## InAuMn6C2 [P4/mmm]
MACE-MPA-0 (machine-learned potential) results
lowest Γ-point phonon frequency excluding acoustic modes (imaginary reported as negative): 87.59 1/cm

## Cd2HgMgTe4 [C2]
HSE06 results
theoretical smallest valence-to-conduction band separation at the same k-point: 1.90 eV

## Nb4TaTe3S [Cm]
r2SCAN+rVV10 results
theoretical band gap E_g: 0.00 eV

## MgZnO2 [P-6m2], +2% uniaxial strain along [1-100]
rigid-ion Morse (force field) results
lowest Γ-point phonon frequency excluding acoustic modes (imaginary reported as negative): 215.7 1/cm

## rock-salt LaN [Fm-3m]
r2SCAN+rVV10 results
bulk modulus B_0: 135 GPa
measured: bulk modulus 135.5 GPa (powder, high-pressure XRD)

## iron(II) oxide [C2/c]
r2SCAN+U results
site magnetic moment (max.): 3.37 μB
magnetisation μ_0M: 0.00 T
energetic preference for ferromagnetism over the lowest-lying alternative ordering: -60.5 meV per magnetic atom
measured: FeO (Fm-3m): ordered moment 4.03 μB (for Fe, for the composition Fe₀.₉₉O, at 8 K, by neutron diffraction, on a powder)

## α′-InAg3 [Pm-3m], ε_biax = -1.5% in the (001) plane, all other strains zero
MACE-MPA-0 (machine-learned potential) results
remark: without LO-TO splitting
maximum zone-center phonon frequency (no LO-TO splitting): 146 1/cm

## Al3InP2AsSb [Pmm2]
PBE results
remark: doubtful
total (electronic + ionic) dielectric constant: 13.0